r²SCAN+rVV10 predicts that perovskite-type BLuRh3 has a formation energy of -0.9 eV/atom.

r²SCAN+U predicts that CuMn2O5 in No. 2 has a density of 5.23 g/cm³ and an energy above competing phases of 22 meV/atom.

DFT (r2SCAN) gives BaGaGeH in No. 156 (using the SrGaGeH cell parameters) (remark: doubtful) a mean distance to the nearest neighbour of 2.095 Å.

DFT (PBE) predicts that InKTe2 in No. 122 has a magnetic moment of 0.0 μB/atom.

DFT (PBEsol) gives iridium oxide (IrO2) in No. 136 a density of states within about 0.2 eV of the Fermi level of 0.468 states/eV per atom, a Drude plasma energy (mean over directions) of 3.954 eV, a Drude plasma energy (in the basal plane) of 4.265 eV, a Drude plasma energy (along c) of 3.242 eV, a resistivity times mean free path, ρλ (mean over directions) of 11.82 10⁻¹⁶ Ω m² and a resistivity times mean free path, ρλ (in the basal plane) of 10.58 10⁻¹⁶ Ω m².

DFT (r2SCAN) predicts that CoCuAl2 in Fm-3m has a density of 6.02 g/cm³, a cohesive energy of 4.29 eV/atom and a states at Fermi level of 0.38 per eV per atom.

Experimentally, LiZnPS4 (I-4) at ambient pressure has an optical gap of 3.38 eV (at an unstated temperature). hybrid DFT (HSE06) gives lithium zinc thiophosphate (LiZnPS4) in No. 82 (pressure: 4.5 GPa) a computed band gap of 3.6 eV.

DFT (PBEsol) predicts that HfSe4Sn in No. 88 has a lattice constant a of 6.458 Å, a lattice constant c of 13.75 Å, a density of 7.101 g/cm³, a mean distance to the nearest neighbour of 2.630 Å and a shortest distance between two atoms of 2.617 Å.

DFT (r2SCAN) predicts that CrCsTe2 in No. 119 (remark: the magnetic order is undecided) has a largest atomic moment of 3.33 μB, a magnetisation of 0.23 T, a size of the spin polarisation at Fermi level of 100 % and a lead of parallel spins over the best other order of 3 meV per magnetic atom.

DFT (r2SCAN) predicts that Co3RuS8 in No. 148 has a volume of 14 Å³/atom.

r²SCAN+U+rVV10 gives NaMnBr3 in R3c a computed band gap of 4.1 eV.

DFT (r2SCAN) gives Ga4LiTi3 in No. 115 a formation energy of -0.3 eV/atom.

DFT (PBE) gives Cd2STe in No. 115 a computed smallest direct gap of 0.467 eV.

PET-OMAD-S (machine-learned potential) gives Al2CuPt in No. 187 a bulk modulus of 125 GPa.

DFT (r2SCAN) gives BaHfO5Si in No. 15 a density of 6.19 g/cm³, an energy above competing phases of 45 meV/atom and a cohesive energy of 6.82 eV/atom.

r²SCAN+rVV10 predicts that O12RaRb4U3 in No. 38 (spin-restricted) has a formation energy of -3.0 eV/atom.

DFT (r2SCAN) gives N3NaSi2 in No. 36 a density of 3.18 g/cm³, an energy above competing phases of -132 meV/atom and a cohesive energy of 5.35 eV/atom.

DFT (PBE) predicts that BaGa2H2 in No. 164 has a density of states within about 0.2 eV of the Fermi level of 0.059 states/eV per atom.

DFT (r2SCAN) predicts that BeGaMnPt in No. 119 has a largest atomic moment of 3.65 μB, a magnetisation of 0.00 T, a size of the spin polarisation at Fermi level of 0.0 % and a lead of parallel spins over the best other order of -52.5 meV per magnetic atom.

DFT (r2SCAN) predicts that AsAuNa2 in No. 216 has a density of 6.94 g/cm³, an energy above competing phases of 212 meV/atom, a cohesive energy of 2.49 eV/atom and a states at Fermi level of 0.05 per eV per atom.

DFT (r2SCAN) predicts that CoAlSi in I4/mmm has a shear modulus of 86 GPa and a Young's modulus of 219 GPa.

DFT (PBE) gives HfMo4Ge3 in Ima2 a density of 10.17 g/cm³, an energy above competing phases of 56 meV/atom, a cohesive energy of 5.59 eV/atom and a states at Fermi level of 0.58 per eV per atom.

DFT (LDA) predicts that PbSb2Te4 in I-4m2 has a volume of 33 Å³/atom.

When unstrained Cd (P63/mmc) is measured, the band gap is 0 eV (a metal, no gap). DFT (PBE) predicts that hcp cadmium (+0.8% uniaxial strain parallel to [0001]) has a computed band gap of 0.0 eV.

DFT (LDA) gives Zn2SSe in P-4m2 (+3% biaxial strain in the (001) plane) a volume of 21 Å³/atom.

DFT (r2SCAN) gives AlRhSi in No. 62 a magnetic moment of 0.0 μB/atom.

DFT (PBE) predicts that PdSc2 in No. 140 has a magnetic moment of 0.3 μB/atom.

PBE+D3(BJ) predicts that a two-dimensional (2D) nanosheet of IMoP in No. 186 (3-layer slab) has a cleavage energy of 1.3 J/m2.

DFT (r2SCAN) gives Mn2NaP2Rb in No. 129 a largest atomic moment of 3.84 μB, a magnetisation of 0.00 T and a lead of parallel spins over the best other order of -492 meV per magnetic atom.

DFT (PBEsol) predicts that NaCl-type lanthanum monosulfide has a density of states within about 0.4 eV of the Fermi level of 0.526 states/eV per atom.

In experiments on LiNbO3 (R3c), the band gap is 3.97 eV (optical absorption edge). hybrid DFT (HSE06) predicts that lithium niobate (LiNbO3) in No. 147 has a computed band gap of 5.5 eV.

In the lab, CuO4Rh2 (I41/amd) shows a volume of 10.76 Å³/atom (295 K, diffraction). DFT (r2SCAN) predicts that tetragonal CuO4Rh2 has a volume of 11 Å³/atom.